crystal	space group	system	method	remark	result	lab value
MgSn2Bi	P2_1/m	-	r2SCAN+rVV10	-	ρ × λ (worst axis) 30.7 ×10⁻¹⁶ Ω m²	-
Ca3Ga2Al9	Immm	-	r²SCAN	-	shear modulus G 32.0 GPa; elastic modulus 81.5 GPa; Poisson ratio (ν) 0.27; ρ_calc 2.96 g/cm^3; bulk modulus B 59.8 GPa; universal anisotropy index (5G_V/GR + KV/KR − 6) 0.17	-
As2Se3	C2/m	bromine dopant on a selenium site, 4i site at (0.47, 0, 0.71)	HSE06	-	E(-1/+1) - E_VBM 0.87 eV; E_CBM - E(-1/+1) 0.13 eV	-
InSiOx glass (In:Si = 82:18)	-	-	r2SCAN+rVV10	a learned potential made the glass	electronic dielectric constant 4.01; ε_static 14.5	-
Ti2HgCl4	C2/m	at 2 GPa	PET-OMAD-S+D3(BJ) (machine-learned potential)	-	lowest zone-center optical phonon frequency (negative if imaginary) 21.85 cm⁻¹	-
AgSnSb	F-43m	-	PET-OMAD-S (machine-learned potential)	-	stiffness matrix element C11 84.35 GPa; stiffness matrix element C12 69.78 GPa; stiffness matrix element C44 -4.89 GPa	-
CaMg2Al6O12	P-6	-	r²SCAN	-	number of 3p electrons per aluminum atom in filled states 0.7; occupied Al 3p band centre relative to the VBM -3.69 eV; number of 2p electrons per oxygen atom in filled states 5.2; occupied O 2p band centre relative to the VBM -2.43 eV	-
Cd3HgZn2Se6	Cm	neutral Se vacancy (next to 1 Cd, 1 Hg and 2 Zn), 36-atom cell	HSE06	-	average outward breathing displacement of the defect's nearest neighbours -0.089 angstrom; largest displacement magnitude among host-lattice atoms 1.311 angstrom	-
β-Mn2V2O7	C2/m	-	r2SCAN+U	-	formation energy per atom -2.33 eV atom⁻¹	-
TaNb2Te4Se2	P3m1	-	r2SCAN+rVV10	-	minimum Ta–Se interatomic distance 2.64 angstrom; minimum Nb–Te interatomic distance 2.79 angstrom	-
Sr2Pt3GeSi4	P-4m2	-	r²SCAN	-	N(EF) with SOC 0.37 per eV per atom	-
MgYInSiO6	R3	-	PBEsol	-	hole effective mass (harmonic mean over directions) 2.473 m_e; G_Hill 88.77 GPa; modulus of elasticity (Hill average) 226.3 GPa; highest zone-center phonon frequency of the computed cell 742.9 cm⁻¹; ΔH_mix relative to MgY2SiO6 (R-3) and MgIn2SiO6 (R-3) 12.71 meV atom⁻¹; Poisson's ratio (Voigt–Reuss–Hill average) 0.275	-
Y5AuGa4	P4/mmm	-	r²SCAN	-	ε2 at 3 eV excluding the intraband (Drude) term 13; ε2 at 5 eV excluding the intraband (Drude) term 5.3	-
Mg3Ag4Ga	I4/mmm	-	r²SCAN	-	optical reflectivity R at 450 nm 75 %; optical reflectivity R at 550 nm 68 %; optical reflectivity R at 633 nm 64 %; optical reflectivity R at 650 nm 63 %	-
C28H28CuN14	P-1	-	r2SCAN+rVV10	-	shear modulus G 6.6 GPa; elastic modulus 17.4 GPa; Poisson ratio (ν) 0.32; ρ_calc 1.57 g/cm^3; bulk modulus B 15.6 GPa; universal anisotropy index (5G_V/GR + KV/KR − 6) 2.9	-
CaSiO3-walstromite	-	gap: HSE06, wavelength: 589, thickness: 500	an independent-particle absorption spectrum (r2SCAN, shifted to HSE06's gap)	-	calculated absorption onset relative to the band gap 0.59 eV; real part of the complex refractive index at 589 nm 1.67; birefringence (λ = 589 nm) 0.007	refractive index = 1.63 (wollastonite, triclinic, at 589 nm, mean index), size of the birefringence = 0.014 (wollastonite, single crystal, at 589 nm)
Li3Al2	R-3m	-	r²SCAN	-	lattice parameter a 4.450 angstrom; c-axis lattice parameter 14.153 angstrom	a = 4.508, c = 14.259 Å
Na3Ir(NO2)6	R-3m	n-type carriers	HSE06 with spin–orbit coupling	The electrons are so heavy that they may hop rather than move in bands, which the calculation assumes	thermopower S with 1e+18 carriers/cm³ at 900 K -820 uV/K; thermopower S with 1e+19 carriers/cm³ at 900 K -622 uV/K; thermopower S with 1e+20 carriers/cm³ at 900 K -423 uV/K; thermopower S with 1e+21 carriers/cm³ at 900 K -221 uV/K	-
Cs2AgPdBr5	P4/mmm	-	r2SCAN+rVV10	-	in-plane (ab) electron effective mass 0.33 m_e; me*[001] 0.37 m_e	-
CsAc2F7	Cmmm	-	r²SCAN	-	mean Bader charge on cesium atoms 0.94 e; mean Bader charge on actinium atoms 2.48 e; mean Bader charge on fluorine atoms -0.84 e	-
NbWMo	Fmm2	(001) surface	RPBE	-	H adsorption energy (RPBE) -0.73 eV; N adsorption energy (RPBE) -1.52 eV; RPBE adsorption energy difference E_ads(H) − E_ads(N) 0.795 eV	-
MoPdPt	Imm2	-	r²SCAN	-	shear modulus G 125 GPa; elastic modulus 325 GPa; Poisson ratio (ν) 0.30; ρ_calc 14.7 g/cm^3; bulk modulus B 268 GPa; universal anisotropy index (5G_V/GR + KV/KR − 6) 0.61	-
CsMgNiCl6	C2	-	r2SCAN+U+rVV10	-	maximum integrated spin magnetization within an atomic sphere 1.18 Bohr magnetons	-
Ba3CaBi2O9	P-3m1	-	r2SCAN with spin–orbit coupling	The undoped crystal's own electrons and holes change the coefficient by 10 μV/K or more up to 10¹⁹ per cm³ at 600 K and up to 10²⁰ at 900 K, and the second set's often at heavier doping and lower temperature too. Those values, of which some even have their sign reversed, hang on the gap, and on giving electrons and holes the same relaxation time. r2SCAN usually makes a gap too narrow. HSE06 gives these bands a gap of 1.38 eV	intrinsic a-axis conductivity normalised by the relaxation time τ at 300 K 0.00013 ×10¹⁸ per Ω m s; intrinsic a-axis conductivity normalised by the relaxation time τ at 600 K 0.070 ×10¹⁸ per Ω m s; intrinsic a-axis conductivity normalised by the relaxation time τ at 900 K 0.69 ×10¹⁸ per Ω m s; relaxation-time-normalized electrical conductivity of the undoped crystal parallel to the c axis at 300 K 0.00010 ×10¹⁸ per Ω m s; relaxation-time-normalized electrical conductivity of the undoped crystal parallel to the c axis at 600 K 0.054 ×10¹⁸ per Ω m s; relaxation-time-normalized electrical conductivity of the undoped crystal parallel to the c axis at 900 K 0.50 ×10¹⁸ per Ω m s	-
blue gold (AuIn2)	-	-	r²SCAN	-	lowest zone-center optical phonon frequency (negative if imaginary) 114.4 cm⁻¹	-
Sc8C2O	C2/m	-	r²SCAN	-	magnetic moment 0.00 μB/atom	-
Hf15MoC16	R-3m	-	r²SCAN	-	shear modulus G 197 GPa; elastic modulus 469 GPa	-
M-Nb2O5	I4/mmm	-	r²SCAN	-	E_hull 16 meV atom⁻¹; cohesive energy (E_coh) 6.74 eV atom⁻¹; ρ_calc 4.44 g/cm^3	density = 4.4 g/cm³ (M, X-ray density); Nb2O5 (phase not stated): cohesive energy = 6.85 eV per atom (atomization enthalpy at 298 K, from measured heats, thermochemical cycle)
In2Se5	Cc	(010) surface, ending in Se over Se and Se	r2SCAN+rVV10	-	lowest empty surface level below the bottom of the conduction band 0.30 eV; mean in-plane tensile surface stress 0.7 N/m	-
RbAgBe2F6	C2/c	-	r²SCAN	-	valence-band separation Ev1 − Ev2 0.00 eV	-
Pd2Si(10-10) on a SrCuAs(10-10) substrate	-	-	r2SCAN+rVV10	-	shortest film–substrate distance 2.27 angstrom; interface dipole 1.04 eV	-
SrNb(BO3)2	P-1	-	r²SCAN	-	Curie–Weiss θ 9.4 K	-